When Nb2 O5 Zr1 (P-1, #2) is calculated with DFT (r2SCAN), the formation energy is -2.98 eV/atom. We ran hybrid DFT (HSE06) on Ag2 Ba1 Ca1 Zn2 (P-3m1, #164) and found that its density of states within about 0.2 eV of the Fermi level is 0.527 states/eV per atom. When Ag2 Ca1 Mg5 (Immm, #71) is calculated with DFT (r2SCAN), the states at the Fermi level is 0.44 per eV per atom. When As1 Cu1 In2 Te2 (I-4m2, #119) is calculated with PET-OMAD-S (machine-learned potential), the formation energy is -0.21 eV/atom. We ran DFT (LDA) on FeCo2PdN (P4/mmm) (+3.38% shear strain between [110] and [001]) and found that its magnetic moment is 1.16 μB/atom. We ran TM on Mo3 Pt2 Rh1 (P4/mmm, #123) (in the Ta3RhPt2 lattice) and found that its density of states within about 0.2 eV of the Fermi level is 0.912 states/eV per atom. We ran r2SCAN with HSE06 band edges on carbon replacing nitrogen in Ge1 Mg2 N4 Sn1 (Pmn21, #31) (Wyckoff site 4b, x = 0.23, y = 0.82, z = 0.11, at equilibrium with the host's decomposition phases) (remark: further charges may be stable) and found that its formation energy with Fermi level at valence band top (charge +3) is 3.55 eV, its formation energy with Fermi level at valence band top (charge +2) is 3.78 eV, its formation energy with Fermi level at valence band top (charge +1) is 4.03 eV, its formation energy with Fermi level at valence band top (charge 0) is 4.21 eV and its formation energy with Fermi level at valence band top (charge -1) is 6.06 eV. We ran r2SCAN+U on Co3 Mn3 O16 V2 (P1, #1) and found that its hole mass (at 2° from [1−10]) is 5.4 m_e, its hole mass (at 20° from [111]) is 8.3 m_e and its hole mass (at 17° from [10−1]) is 24 m_e. In the lab, MnCuAs (Pnma) shows a Néel temperature of 360 K (for Mn, of the Mn moments, by resistivity and neutron diffraction, on a single crystal of Cu₀.₉₅MnAs). When copper manganese arsenide (Pnma, #62) is calculated with DFT (r2SCAN), the Neel temperature is 469 K, the mean field temperature is 710 K, the Curie Weiss temperature is -1250 K, the magnon bandwidth is 90 meV and the fastest magnon speed is 39 km/s. When Na2MnFe2(PO4)3 (C2/c) is calculated with r2SCAN+U, the formation energy is -2.36 eV/atom. We ran r2SCAN+rVV10 on Ce1 Na1 Se4 (P4/nbm, #125) and found that its electron density of states mass is 3.7 m_e, its effective density of conduction states at 300 K is 1.8e+20 per cm³, its distance to the next conduction band of its spin is 0.00 eV, its distance to the conduction bottom of the other spin is 0.13 eV, its hole mass is 4.0 m_e and its hole density of states mass is 3.6 m_e. When amorphous Si-Zn-O (cation ratio Si:Zn = 94:6) is calculated with r2SCAN+rVV10 (remark: a learned potential made the glass; the cells have voids; this method failed its lab check; its conductivities tend to be low), the Allen-Feldman thermal conductivity at 300 K is 0.889 W/(m K) and the thermal diffusivity at 300 K is 0.536 mm²/s. We ran DFT (r2SCAN) on Au1 Pd2 Ra2 (Cmce, #64) and found that its magnetic moment is 0.00 μB/atom. When Hf3Ni4As4 (Pm) is calculated with DFT (r2SCAN), the formation energy is -0.79 eV/atom. We ran r2SCAN with spin–orbit coupling on holes in Ba3SnO5 (I4/mcm) and found that its Seebeck coefficient at 600 K (doping 1e+18 per cm³) is 801 μV/K, its Seebeck coefficient at 600 K (doping 1e+19 per cm³) is 603 μV/K, its Seebeck coefficient at 600 K (doping 1e+20 per cm³) is 404 μV/K and its Seebeck coefficient at 600 K (doping 1e+21 per cm³) is 205 μV/K. We ran DFT (r2SCAN) on Cu1 Ir2 Ti3 (Cmmm, #65) and found that its reflectance (450 nm) is 43 %, its reflectance (550 nm) is 47 %, its reflectance (633 nm) is 56 % and its reflectance (650 nm) is 57 %.